Calculated properties

formula, symmetry, case, theory, remark, result, measured
Ga2Rh2Mg3, No. 166, -, r²SCAN, -, ρ × λ (worst axis) 23.4 ×10⁻¹⁶ Ω m², -
UTlSbO6, No. 74, -, r²SCAN, -, modulus of the antimony nuclear quadrupole coupling e²Qq/h 32.6 MHz; frequency of the uppermost Sb NQR line 8.94 MHz, -
C16H14N2O5, P-1, -, r²SCAN+rVV10 shifted to the HSE06 gap, -, zero-frequency electronic refractive index 2.24; ε_∞ 5.00; index of refraction n for 589 nm light 3.04; zero-frequency electronic birefringence Δn(0) 1.348; optical birefringence at 589 nm 2.599; direct absorption onset at α = 1 μm⁻¹ 1.71 eV, -
pyrochlore Tc2Sm2O7, -, -, r²SCAN, 4f levels left out; 4f moments left out, ∂E_g/∂p -6.8 meV/GPa; calculated ∂E_g/∂(ln V) 1.38 eV; calculated dE_g^dir/d ln V 1.73 eV; d ln μ/d ln V of the magnetic moment μ 0.23; bulk modulus (K) 202 GPa, -
Au3Mg6Sr2, No. 189, -, r²SCAN, -, unscreened plasma energy of the conduction electrons 4.62 eV; minimum Drude plasma frequency over polarization directions 4.15 eV; lowest plasmon excitation energy 9.68 eV; plasmonic figure of merit −ε′/ε″ at 633 nm 2.0; opaque-surface solar absorptance α_sol 20 %; light transmittance τ_v of a 10 nm layer 41 %, -
ScAgRbCl6, No. 5, -, r²SCAN+rVV10, -, CBM effective mass 6.80 m_e, -
Pt3V, No. 194, "spin-polarized, FM", r²SCAN, -, ΔH_f -0.50 eV/atom, Pt3V (I4/mmm): formation enthalpy = -110 kJ/mol (direct synthesis calorimetry at 1473 K)
CuY2RbS4, No. 63, -, r²SCAN, -, vibrational contribution to the free energy at 50 K 33 meV per atom; vibrational contribution to the free energy at 100 K 29 meV per atom; vibrational contribution to the free energy at 200 K 10 meV per atom; vibrational contribution to the free energy at 298 K -19 meV per atom; vibrational contribution to the free energy at 600 K -150 meV per atom; vibrational contribution to the free energy at 1000 K -384 meV per atom, -
In2ZnTe2S2, No. 1, -, r²SCAN and r²SCAN+rVV10, signs depend on the cell's orientation, bare electronic contribution to r63 -3.87 pm/V; bare electronic contribution to r52 -3.79 pm/V; bare electronic contribution to r41 -3.50 pm/V; bare electronic contribution to r43 1.04 pm/V; bare electronic contribution to r32 1.03 pm/V; bare electronic contribution to r33 0.93 pm/V, -
FeTb2C4, No. 72, -, r²SCAN, -, Tb-projected mean phonon frequency 125 1/cm; Fe-projected mean phonon frequency 277 1/cm; C-projected mean phonon frequency 606 1/cm, -
C4H14ClErO9, No. 15, -, r²SCAN+rVV10, -, energy offset between the first and second valence bands 0.03 eV, -
CuBe2AlS4, I-4, -, DD-r²SCANH with spin-orbit coupling, -, excess of the smallest direct bandgap over the fundamental bandgap at the DD-r2SCANH level 0.00 eV, -